r²SCAN+rVV10 with HSE06 band edges run on cubic Ge(100)/cubic SrTiO3(100) stack finished: ΔE_v (Ge relative to SrTiO3) = 3.39 eV, ΔE_c (Ge relative to SrTiO3) = 0.722 eV
r²SCAN+rVV10 run on tetragonal AgBaTe2 [P4/nmm, no. 129] finished: plasma frequency = 4.33 eV, RMS Fermi velocity = 13.7 ×10⁵ m/s, λ × ρ_0 = 35.9 ×10⁻¹⁶ Ω m², minimum plasma frequency = 0.11 eV, max. plasma freq. = 5.30 eV, ρλ product along the best axis = 23.9 ×10⁻¹⁶ Ω m²
r2SCAN meta-GGA run on orthorhombic Ga3Ag2Mg3 [Cmcm, no. 63] finished: Bader partial charge averaged over Mg sites = 1.56 e, Bader partial charge averaged over Ag sites = -1.14 e, Bader partial charge averaged over Ga sites = -0.80 e
r²SCAN + SOC run on triclinic MoSb2O6 [P-1, no. 2] finished: intrinsic conductivity per unit relaxation time (σ/τ) along the best-conducting principal axis at T = 900 K = 0.00033 ×10¹⁸ per Ω m s, undoped σ/τ along the second-best conducting axis at 900 K = 0.00017 ×10¹⁸ per Ω m s, undoped conductivity-to-relaxation-time ratio in the third most conductive principal direction at 900 K = 7.6e-05 ×10¹⁸ per Ω m s
r²SCAN+rVV10 run on Cu2SnTe3 [Imm2] finished: Bader partial charge averaged over Cu sites = 0.20 e, Bader partial charge averaged over Sn sites = 0.73 e, Bader partial charge averaged over Te sites = -0.38 e
PET-OMAD-S (machine-learned potential) run on tetragonal PtCuMo [I4mm, no. 107] finished: mean atomic volume = 13.8 Å^3/atom
r²SCAN+rVV10 run on cubic Au(110) on top of monoclinic Bi2In4S9(101), coincidence cell 3 (remark: this method failed a lab check: work of separation) finished: ideal work of separation = 0.799 J/m²
r2SCAN meta-GGA run on trigonal Cd2CaP2 [P-3m1, no. 164] finished: calculated band gap = 1.34 eV; vs measured: band gap 1.58 eV (powder, photoluminescence)
r2SCAN meta-GGA run on hexagonal Ga3Hf5B [P63/mcm, no. 193] finished: bare Drude plasma energy = 2.93 eV, unscreened plasma energy (minimum over polarisation directions) = 1.68 eV, position of the lowest plasmon resonance = 17.32 eV, solar absorptance at zero transmittance = 45 %, light transmittance τ_v of a 10 nm layer = 25 %, hyperbolic bandwidth = 0.00 eV
r2SCAN meta-GGA run on ZnBe2O3 [Cmc21], (010) surface finished: surface ionization energy = 6.74 eV
r2SCAN meta-GGA run on orthorhombic In2IrSr [Cmcm, no. 63] finished: shear modulus μ = 28 GPa, modulus of elasticity = 73 GPa
r2SCAN meta-GGA run on La2Ag2O2SeS [P4mm] finished: bandgap pressure coefficient α_P = 29.7 meV/GPa, calculated bandgap volume deformation potential α_V = -2.21 eV, calculated V(∂E_g^dir/∂V) = -2.21 eV, bulk modulus of elasticity = 74.4 GPa
r²SCAN+rVV10 run on monoclinic RbHIBr [Pm, no. 6] finished: electron effective mass m_n* (density of states) = 0.46 m0, CB effective density of states at 300 K = 7.8e+18 cm⁻³, gap to the next-higher conduction band = 0.46 eV, effective mass (holes) = 1.0 m0, density-of-states mass m_d* for holes = 4.7 m0, valence-band effective DOS at 300 K = 2.5e+20 cm⁻³
r2SCAN meta-GGA run on monoclinic ordered AlTa0.125Nb0.875O4 [P2, no. 3] finished: bulk modulus B = 252 GPa
PET-OMat-S+D3(BJ) (machine-learned potential) run on monoclinic Cu2MgGeTeSe3 [Cm, no. 8] finished: minimum optical phonon frequency ω_min at the Γ point (imaginary modes negative) = 41.09 cm⁻¹
r2SCAN meta-GGA run on hexagonal SnTi4C2As [P-6m2, no. 187] (remark: metallic, and in good metals electrons carry most of the heat) finished: B/G ratio = 1.46, longitudinal sound velocity = 7.14 km/s, transverse sound velocity = 4.27 km/s, v_m = 4.72 km/s, Debye temperature = 582 K, minimum lattice thermal conductivity = 1.5 W m⁻¹ K⁻¹
r²SCAN+rVV10 run on amorphous Al72Si22Ba6 oxide (remark: a learned potential made the glass) finished: average BEC of Al = 2.71 e, average BEC of Ba = 2.65 e, average BEC of O = -1.78 e, average BEC of Si = 3.14 e
r²SCAN+rVV10 run on monoclinic C5H8O3 [C2/c, no. 15] finished: energy above the convex hull = 152 meV per atom, cohesion energy = 4.60 eV/atom, density = 1.48 g/cm^3
r2SCAN meta-GGA run on tetragonal GaZn3Ag4 [P4/mmm, no. 123] finished: per-atom electron population of the occupied Ag(4d) states = 9.8, band center ε_4d − E_F of occupied Ag states = -5.49 eV, per-atom electron population of the occupied Zn(3d) states = 10, band center ε_3d − E_F of occupied Zn states = -7.93 eV, per-atom electron population of the occupied Ga(4s) states = 1.4, band center ε_4s − E_F of occupied Ga states = -6.20 eV
r2SCAN meta-GGA run on stannite-type SnMnCu2Se4, absolute temperature 300 K finished: ω at 50% κ_ph accumulation = 26 cm⁻¹, ω at 90% κ_ph accumulation = 70 cm⁻¹
r2SCAN meta-GGA run on orthorhombic Ga4Np [Imma, no. 74] finished: shear modulus μ = 49.6 GPa, modulus of elasticity = 123 GPa, Poisson's ratio = 0.24, density = 9.05 g/cm^3, bulk modulus of elasticity = 77.8 GPa, Ranganathan–Ostoja-Starzewski anisotropy index = 0.17
HSE06 hybrid DFT run on alpha-BaZn2As2 [Pnma] finished: formation enthalpy = -0.81 eV/atom
r2SCAN meta-GGA run on orthorhombic TlPd2 [Pnma, no. 62] finished: bulk modulus B = 129 GPa
r2SCAN meta-GGA run on tetragonal Zn2Lu3Ca2N5 [I4/mmm, no. 139], anion: N finished: hydrolysis reaction energy ΔE for NH3 generation = -2.87 eV per H₂O
HSE06 hybrid DFT run on monoclinic ZnN2H6Cl [C2/c, no. 15] finished: calculated band gap = 0.00 eV
r²SCAN+rVV10 run on monoclinic Ge2HfSe2Te2 [C2/m, no. 12] finished: formation enthalpy = -0.45 eV/atom
PBEsol+DMFT at 600 K with a fixed double counting run on orthorhombic GaCoGe [Pnma, no. 62] finished: share of the density of states projected onto magnetic ions at the poorer gap edge in dynamical mean-field theory (0 if there is no gap or a wide band sets it) = 0.00 %
rVV10 run on monoclinic MnTe2S6 [C2/m, no. 12], ultrathin sheet, 2 ML finished: surface EA = 5.60 eV
rev-vdW-DF2 run on tetragonal CaC2 [I4/mmm, no. 139] finished: a-axis lattice constant = 3.840 Å, lattice constant c = 6.366 Å; vs measured: a = 3.89, c = 6.38 Å
HSE06 + SOC run on orthorhombic TaSr2N3 [Cmc21, no. 36], p-type carriers finished: Seebeck coefficient α for a doping density of 1e+18/cm³ at 600 K = 785 uV/K, Seebeck coefficient α for a doping density of 1e+19/cm³ at 600 K = 587 uV/K, Seebeck coefficient α for a doping density of 1e+20/cm³ at 600 K = 389 uV/K, Seebeck coefficient α for a doping density of 1e+21/cm³ at 600 K = 198 uV/K
r2SCAN meta-GGA run on tetragonal BiSc2O [P4/nmm, no. 129] finished: single-crystal elastic constant C11 = 149 GPa, single-crystal elastic constant C12 = 122 GPa, single-crystal elastic constant C13 = 33.2 GPa, single-crystal elastic constant C33 = 180 GPa, single-crystal elastic constant C44 = 26.2 GPa, single-crystal elastic constant C66 = 86.5 GPa
HSE06 hybrid DFT run on La2O3 [R-3] finished: calculated band gap = 4.95 eV; vs measured: La2O3 (P-3m1): band gap 5.4 eV (single crystal, optical absorption edge)